trigonal Ca2OsO6 (P-3, no. 147), on the lattice of Sr2OsO6; r²SCAN (remark: without LO-TO splitting); top optical phonon: 798 cm-1
rhombohedral Au3SbS3 (R3c, no. 161); r²SCAN (remark: without LO-TO splitting); top optical phonon: 358 cm-1
monoclinic Zn2NiF6 (C2/m, no. 12); r²SCAN+U (remark: has imaginary modes; without LO-TO splitting); top optical phonon: 629 cm-1
hexagonal Ti2FeN (P63/mmc, no. 194); PET-OMat-S (machine-learned potential) (remark: without LO-TO splitting); top optical phonon: 553 cm-1
Rb2ZrClI3Br2 (Cm); r²SCAN (remark: without LO-TO splitting); top optical phonon: 298 cm-1
TaSi2C3 (P3m1), -1% uniaxial strain along [0001]; r²SCAN (remark: without LO-TO splitting); top optical phonon: 817 cm-1
SnZnSe2 (Cm); GGA-PBEsol (remark: without LO-TO splitting); top optical phonon: 224 cm-1
cubic magnesium fluoride (Fd-3m, no. 227); r²SCAN (remark: without LO-TO splitting); top optical phonon: 642 cm-1; vs measured: MgF2 (P42/mnm): highest zone-centre phonon = 515 cm⁻¹ (polarized Raman scattering at room temperature)
rhombohedral Zn3BeS4 (R3m, no. 160); r²SCAN (remark: without LO-TO splitting); top optical phonon: 594 cm-1
Ag4In5 (C2/m); PET-OMat-S (machine-learned potential) (remark: without LO-TO splitting); top optical phonon: 151 cm-1
monoclinic Ca2TaN3 (C2/c, no. 15); r²SCAN+D3(BJ)-ATM (remark: without LO-TO splitting); top optical phonon: 781 cm-1
Ti6O (P-31m), +2% uniaxial strain along [11-20]; r²SCAN (remark: without LO-TO splitting); top optical phonon: 504 cm-1